First-principles data

Ca6SnO8 in Fm-3m, Ca on Sn's site; HSE06 (remark: further charges may be stable); transition level above valence band (-1/-2): 1.49 eV; transition level below conduction band (-1/-2): 3.42 eV
Sr2CoScPO3 in P4/nmm, at 300 K; r²SCAN (remark: metallic, and in good metals electrons carry most of the heat; the lattice part leaves out scattering by electrons, so may be too high); lattice thermal conductivity: 2.5 W/(m K); isotopically pure lattice thermal conductivity: 2.5 W/(m K); lattice thermal conductivity in 100 nm grains: 2.2 W/(m K); lattice thermal diffusivity: 1.1 mm²/s; isochoric heat capacity: 2.28 MJ/(m³ K); heat capacity weighted anharmonic linewidth percent of frequency: 6.9
Ba$_{3}$In$_{2}$O$_{6}$ in I4/mmm, CB electrons; r2SCAN with spin–orbit coupling; Seebeck coefficient at 600 K (doping 1e+18 per cm³): -478 μV/K; Seebeck coefficient at 600 K (doping 1e+19 per cm³): -284 μV/K; Seebeck coefficient at 600 K (doping 1e+20 per cm³): -119 μV/K
C$_{21}$H$_{17}$NO in P2$_{1}$; r2SCAN+rVV10; quadrupole coupling size (N): 4.22 MHz; highest NQR line (N): 3.28 MHz
Rb$_{4}$Ce$_{3}$NpS$_{8}$ in R-3m; r2SCAN+rVV10; distance to the next valence band of its spin: 0.00 eV; distance to the valence top of the other spin: 2.15 eV
NaBiZn2F8 in Cmmm; r²SCAN; quadrupole coupling size (Bi): 59.8 MHz; highest NQR line (Bi): 9.46 MHz; field gradient Vzz (Zn): 3.87 ×10²¹ V/m²; field gradient's asymmetry (Zn): 0.51; quadrupole coupling size (Zn): 11.4 MHz; highest NQR line (Zn): 3.27 MHz
Cu$_{2}$MoO$_{4}$ in Fddd; HSE06; electronic permittivity: 4.55; refractive index: 2.13; birefringence: 0.021; reflectance below the gap: 0.131; electronic polarisability: 13.3 Å³ per formula unit
C16H20N2 in P21/c; r2SCAN+rVV10; elastic constant (C46): -2.3 GPa
Ra(110) [Im-3m] with a NiSi$_{2}$(110) [Fm-3m] overlayer; r2SCAN+rVV10; work of separation: 1.69 J/m²; shortest distance across: 3.01 Å; contact potential: 2.21 eV
ordered Zr$_{2.5}$Ti$_{0.5}$N in P-6m2; r²SCAN; density: 6.31 g/cm³; energy above competing phases: 117 meV/atom; cohesive energy: 6.28 eV/atom; states at Fermi level: 0.68 per eV per atom
Li$_{2}$VO(SO$_{4}$)$_{2}$ in I4cm; r2SCAN+U; rms displacement at 298 K (O, c): 0.159 Å; rms displacement at 298 K (O, perpendicular to c): 0.122 Å
HfZr2SiO8 in P-42m; MACE-MPA-0 (machine-learned potential); bulk modulus: 237 GPa
LaBiO$_{4}$ in C2/c, promethium on the lanthanum site; r2SCAN with HSE06 band edges (remark: 4f levels left out); transition level above valence band (+4/+3): 0.51 eV; transition level below conduction band (+4/+3): 1.94 eV
Pd$_{6}$Au$_{2}$Sb in C2/m; r²SCAN; unscreened plasma energy of free electrons: 3.95 eV; least unscreened plasma energy over polarisations: 3.70 eV; plasmonic quality −ε1/ε2 at 633 nm: 0.59; sunlight absorbed by an opaque piece: 33 %; daylight through a 10 nm film: 25 %; width of hyperbolic range: 0.00 eV
Cl5Cu2Ru in Cm, no. 8; revTPSS (remark: the magnetic order is undecided); net moment: 0.12 μB/atom
Hg$_{2}$As$_{3}$Br in C2/c, CB electrons; r2SCAN with spin–orbit coupling; Seebeck coefficient at 300 K (doping 1e+18 per cm³): -468 μV/K; Seebeck coefficient at 300 K (doping 1e+19 per cm³): -276 μV/K; Seebeck coefficient at 300 K (doping 1e+20 per cm³): -115 μV/K; Seebeck coefficient at 300 K (doping 1e+21 per cm³): -31 μV/K
Na$_{3}$InCr$_{2}$Se$_{6}$ in C2/m; r²SCAN; electron density of states mass: 2.3 m_e; effective density of conduction states at 300 K: 8.6e+19 per cm³; distance to the next conduction band of its spin: 0.06 eV; distance to the conduction bottom of the other spin: 0.24 eV; hole mass: 1.5 m_e; hole density of states mass: 1.9 m_e
ordered Mg$_{0.5}$Zn$_{0.5}$Te in I-42d; r2SCAN+rVV10; energy above hull: 16 meV/atom; cohesive energy: 2.89 eV/atom; density: 4.66 g/cm³; formation energy with spin-orbit coupling: -0.757 eV/atom
NiGeO$_{3}$ in R-3; r2SCAN+U and HSE06; electronic permittivity: 4.06; ionic permittivity: 6.40; refractive index: 2.02; birefringence: 0.003; reflectance below the gap: 0.113; electronic polarisability: 5.81 Å³ per formula unit
a-SiO$_{2}$ with an Al$_{3}$Pt metal gate; r²SCAN (remark: a learned potential made the glass); effective work function: 4.10 eV; work function of the parted electrode: 4.26 eV; unrelaxed work of separation: 0.870 J/m²
Ta$_{7}$B$_{4}$C$_{4}$ in Immm; r²SCAN; resistivity times mean free path along worst axis: 62.6 ×10⁻¹⁶ Ω m²
Tl$_{2}$Cu$_{2}$ZrSe$_{4}$ in C2/m; r²SCAN; distance to the next valence band: 0.25 eV
beta-V$_{2}$O$_{5}$ in P2$_{1}$/m, under biaxial strain of +2% in the (001) plane, other dimensions fixed; r2SCAN+D3(BJ); theoretical smallest direct gap: 2.018 eV; vs expt.: unstrained V2O5 (Pmmn): smallest direct gap = 2.3 eV (powder, diffuse reflectance)
AgScZrSe$_{4}$ in Imma; r2SCAN+rVV10; rms displacement along one axis at 298 K (Ag): 0.130 Å; rms displacement along one axis at 298 K (Sc): 0.112 Å; rms displacement along one axis at 298 K (Zr): 0.115 Å; rms displacement along one axis at 298 K (Se): 0.106 Å